Simulation summary

At the r2SCAN meta-GGA level, cubic Fe₄MnTa (space group F4̄3m) (remark: metallic, and in good metals electrons carry most of the heat) shows a K/G of 1.61, a longitudinal wave velocity of 5.66 km/s, a speed of sound (transverse waves) of 3.30 km/s, a mean sound velocity v_m of 3.66 km/s, a θ_D of 463 K and a lower limit of lattice thermal conductivity of 1.2 W/(m K).
According to r2SCAN+rVV10, BP4S3Br3 (space group P21/m) has a K/G of 1.46, a longitudinal wave velocity of 2.94 km/s, a speed of sound (transverse waves) of 1.76 km/s, a mean sound velocity v_m of 1.94 km/s, a θ_D of 197 K and a lower limit of lattice thermal conductivity of 0.42 W/(m K).
At the r2SCAN+rVV10 level, monoclinic AgMo₆Te₆ (space group C2/m) (remark: metallic, and in good metals electrons carry most of the heat) shows a K/G of 2.10, a longitudinal wave velocity of 2.89 km/s, a speed of sound (transverse waves) of 1.56 km/s, a mean sound velocity v_m of 1.74 km/s, a θ_D of 177 K and a lower limit of lattice thermal conductivity of 0.39 W/(m K).
At the r2SCAN meta-GGA level, tetragonal NbPd₄Ti₅ (space group P4/mmm) (remark: metallic, and in good metals electrons carry most of the heat) shows a K/G of 4.38, a longitudinal wave velocity of 4.98 km/s, a speed of sound (transverse waves) of 2.08 km/s, a mean sound velocity v_m of 2.36 km/s, a θ_D of 278 K and a lower limit of lattice thermal conductivity of 0.80 W/(m K).
At the r2SCAN meta-GGA level, Nb4MoMn (space group P4/mmm) (remark: metallic, and in good metals electrons carry most of the heat) shows a K/G of 2.78, a longitudinal wave velocity of 5.86 km/s, a speed of sound (transverse waves) of 2.89 km/s, a mean sound velocity v_m of 3.24 km/s, a θ_D of 380 K and a lower limit of lattice thermal conductivity of 1.0 W/(m K).
At the r2SCAN meta-GGA level, monoclinic Mo₅Nb₂Ti₅ (space group C2/m) (remark: metallic, and in good metals electrons carry most of the heat) shows a K/G of 3.38, a longitudinal wave velocity of 5.72 km/s, a speed of sound (transverse waves) of 2.64 km/s, a mean sound velocity v_m of 2.97 km/s, a θ_D of 349 K and a lower limit of lattice thermal conductivity of 0.95 W/(m K).
Experimentally, O2V (P21/c) has a Debye temperature of 750 K. At the r2SCAN+U level, paramontroseite O₂V shows a K/G of 2.01, a longitudinal wave velocity of 7.54 km/s, a speed of sound (transverse waves) of 4.12 km/s, a mean sound velocity v_m of 4.59 km/s, a θ_D of 620 K and a lower limit of lattice thermal conductivity of 1.8 W/(m K).
According to r2SCAN meta-GGA, tetragonal Ca₂Ge₄MgPt₃ (space group P4̄m2) (remark: metallic, and in good metals electrons carry most of the heat) has a K/G of 3.45, a longitudinal wave velocity of 4.07 km/s, a speed of sound (transverse waves) of 1.86 km/s, a mean sound velocity v_m of 2.10 km/s, a θ_D of 233 K and a lower limit of lattice thermal conductivity of 0.60 W/(m K).
According to r2SCAN+U, tetragonal Cs₃F₇Ni (space group P4/mbm) has a K/G of 2.42, a longitudinal wave velocity of 3.01 km/s, a speed of sound (transverse waves) of 1.56 km/s, a mean sound velocity v_m of 1.74 km/s, a θ_D of 193 K and a lower limit of lattice thermal conductivity of 0.47 W/(m K).
At the r2SCAN meta-GGA level, tetragonal CaLi₂O₄Si (space group I4̄2m) shows a K/G of 1.70, a longitudinal wave velocity of 7.86 km/s, a speed of sound (transverse waves) of 4.51 km/s, a mean sound velocity v_m of 5.01 km/s, a θ_D of 687 K and a lower limit of lattice thermal conductivity of 2.0 W/(m K).
Experiment gives O4TaY (C2/c) a mean speed of sound of 2.948 km/s (polycrystal, ultrasonic pulse echo). At the r2SCAN meta-GGA level, monoclinic O₄TaY (space group P2₁/c) shows a K/G of 2.07, a longitudinal wave velocity of 6.70 km/s, a speed of sound (transverse waves) of 3.63 km/s, a mean sound velocity v_m of 4.05 km/s, a θ_D of 512 K and a lower limit of lattice thermal conductivity of 1.4 W/(m K).
According to r2SCAN+rVV10, orthorhombic InMnScSe₃ (space group Cmcm) has a K/G of 1.71, a longitudinal wave velocity of 3.33 km/s, a speed of sound (transverse waves) of 1.91 km/s, a mean sound velocity v_m of 2.12 km/s, a θ_D of 218 K and a lower limit of lattice thermal conductivity of 0.48 W/(m K).
According to r2SCAN meta-GGA, monoclinic BGa₂Ir₂Sr₂ (space group C2/m) (remark: metallic, and in good metals electrons carry most of the heat) has a K/G of 1.60, a longitudinal wave velocity of 3.51 km/s, a speed of sound (transverse waves) of 2.05 km/s, a mean sound velocity v_m of 2.27 km/s, a θ_D of 245 K and a lower limit of lattice thermal conductivity of 0.56 W/(m K).
At the r2SCAN+rVV10 level, triclinic C₉H₁₅BN₈ (space group P1̄) shows a K/G of 2.69, a longitudinal wave velocity of 3.81 km/s, a speed of sound (transverse waves) of 1.90 km/s, a mean sound velocity v_m of 2.13 km/s, a θ_D of 303 K and a lower limit of lattice thermal conductivity of 0.96 W/(m K).
According to r2SCAN meta-GGA, monoclinic CeCuS₂ (space group P2₁/c) has a K/G of 1.83, a longitudinal wave velocity of 4.81 km/s, a speed of sound (transverse waves) of 2.70 km/s, a mean sound velocity v_m of 3.01 km/s, a θ_D of 329 K and a lower limit of lattice thermal conductivity of 0.77 W/(m K).
According to r2SCAN meta-GGA, cubic antiperovskite CuNNi₃ (remark: metallic, and in good metals electrons carry most of the heat) has a K/G of 2.71, a longitudinal wave velocity of 6.28 km/s, a speed of sound (transverse waves) of 3.12 km/s, a mean sound velocity v_m of 3.50 km/s, a θ_D of 481 K and a lower limit of lattice thermal conductivity of 1.5 W/(m K).